Simulation summary

| Formula | Symmetry | Case | Functional | Remark | Result | lab value |
|---|---|---|---|---|---|---|
| Zn2PdO4 | P4122 | - | r2SCAN shifted to the HSE06 gap | - | refractive index perpendicular to the c axis at 589 nm 2.65; RI at 589 nm (along c) 2.69 | - |
| Ta$_{11}$W | Cmmm | - | DFT-r2SCAN | - | N(E$_F$) 1.15 per eV per atom | - |
| AgInGa$_4$ | C2/m | - | DFT-r2SCAN | - | interband imaginary permittivity ε″ at 3 eV 9.4; interband imaginary permittivity ε″ at 5 eV 2.3 | - |
| substitutional Zn on the Al or Ga site at the AlN/GaN(0001) heterointerface | - | 2D concentration of 2.85×10¹⁴ atoms per cm² | DFT-r2SCAN | - | relative energy (Ga site in bulk-like GaN vs. main interface site) 0.05 eV; energy to move the impurity from the main interface site to the Ga site in the fifth GaN atomic layer 0.02 eV; site energy for Ga-site substitution in the third atomic plane of GaN (referenced to the main interfacial site) 0.01 eV; energy of the Ga-site substitutional defect in the first atomic layer on the GaN side, relative to the primary interface site 0.00 eV; ΔE (substituting for Al in AlN atomic layer 2, relative to the main interface site) 0.07 eV; relative energy (Al site in bulk-like AlN vs. main interface site) 0.26 eV | - |
| PdPtZn$_{10}$ | C2/m | - | vdW-DF-cx | - | DOS near E$_F$ (about ±0.4 eV) 0.248 states/eV per atom | - |
| C$_6$H$_8$CdN$_{10}$O$_2$ | Fdd2 | - | r2SCAN+rVV10 | - | average electron effective mass 11.00 mₑ | - |
| Cu3Au-type Mg$_3$In | - | - | DFT-PBEsol | - | average volume per atom 22.1 Å3/atom | - |
| HgAs$_2$ | C2/m | - | r2SCAN+rVV10 | - | luminous transmittance of a 10 nm thick film 32 %; width of the energy range where the principal components of Re ε differ in sign 0.30 eV; average interband dielectric loss factor ε″ over the 800–2500 nm band 1.3 | - |
| La2GaN3 | C2/c | Zr on La's site, site 8f at 0.24 0.21 0.85 | r2SCAN with HSE06 band edges | further charges may be stable | number of unpaired electrons (q = +1) 0.00; number of unpaired electrons (q = 0) 1 | - |
| F2O7RaSi2Y2 | P-1 | - | DFT-r2SCAN | - | E$_{hull}$ 0.0 meV/atom; crystal binding energy relative to isolated atoms 6.54 eV atom⁻¹; crystallographic density D$_x$ 5.28 g/cm3; formation energy E$_f$ calculated with spin–orbit coupling (SOC) -3.637 eV atom⁻¹ | - |
| BiGeTe$_3$ | R-3 | temperature: 900, carriers: holes, doping: 19 | strained cells' stresses (r2SCAN+rVV10) | - | longitudinal (P-wave) modulus fed into AMSET 43 GPa | - |
| tungstenite (WS$_2$) | P6$_3$/mmc | - | rev-vdW-DF2 | without LO-TO splitting | maximum zone-center phonon frequency (no LO-TO splitting) 433 1/cm | highest zone-centre phonon 438.3 cm⁻¹ (powder, 300 K, infrared reflectance) |
| MoCu3Te4 | P-43m | - | LAK | doubtful: a missing or small moment may come from starting with too little spin, or none | DOS near E$_F$ (about ±0.2 eV) 0.791 states/eV per atom | - |
| PtTeICl | P2$_1$/m | - | r2SCAN+rVV10 shifted to the HSE06 gap | - | long-wavelength refractive index 4.06; optical dielectric constant 16.5; real refractive index (589 nm) 5.10; zero-frequency electronic birefringence Δn(0) 0.897; optical birefringence at 589 nm 0.576; photon energy at which the direct absorption coefficient reaches 1 μm⁻¹ 1.16 eV | - |
| Mn9Co4Ga11 | Cm | - | DFT-r2SCAN | - | N(E$_F$) 0.49 per eV per atom | - |
| Li$_4$Ca(BO$_3$)$_2$ | Pnnm | V$_{O}$ defect, 4g site at (0.07, 0.65, 0) | r2SCAN with HSE06 band edges | further charges may be stable | zero-phonon line for hole capture in charge state 0 3.37 eV; E$_{rel}$ (h⁺ capture at q = 0) 1.47 eV; average vibrational quantum for hole capture by a center of charge 0 97 meV; lower bound on the HR factor for hole capture at charge 0 15.1; classical hole capture barrier from the configuration coordinate diagram (initial charge 0) 0.61 eV; free-to-bound emission peak (radiative hole capture, initial q = 0) 1.90 eV | - |